Computed values

Li$_5$NBr$_2$ [Immm, #71] | r2SCAN | mean Li on-site force constant 59 N/m | mean N on-site force constant 183 N/m | mean Br on-site force constant 40 N/m
Mn2AsTe2 [R-3m] | r²SCAN+rVV10 | plasma energy 4.11 eV | square root of the mean-square Fermi velocity 6.19 ×10⁵ m/s | λ × ρ$_0$ 19.2 ×10⁻¹⁶ Ω m² | min. plasma freq. 3.26 eV | Drude plasma energy (maximum over directions) 4.47 eV | product of bulk resistivity and mean free path (ρ$_{0λ}$) along the optimal axis 16.8 ×10⁻¹⁶ Ω m²
D019 MoCo$_3$ [P6$_3$/mmc, #194], (0001) in-plane biaxial strain of -0.5% | EAM (force field) | volume 12.1 Å³ per atom [measured: unstrained MoCo3 (P63/mmc): volume 11.69 Å³/atom (diffraction)]
ScMgSn$_4$ [I4/mcm, #140] | r2SCAN | λ at the reflectance dip 510 nm | R$_{min}$ at the reflectivity dip 56 %
NbGeO$_4$ [Cmmm, #65] | HSE06 (remark: doubtful: it includes the strain energy of another functional's geometry) | heat of formation -2.20 eV/atom
C30H34O2 [P-1] | r²SCAN+rVV10 | C–H nearest-neighbor distance 1.09 Å | C–O nearest-neighbor distance 1.22 Å | shortest C–C distance 1.39 Å
Na$_4$WO$_5$ [P$\bar{1}$, #2] | HSE06 | calculated energy gap 5.06 eV
AgVO3·H2O [Pnma], Si on V's site | r²SCAN+rVV10 with HSE06 band edges (remark: further charges may be stable) | trap level E$_t$ − E$_v$ (0/-) 1.34 eV | trap depth E$_c$ − E$_t$ (0/-) 1.99 eV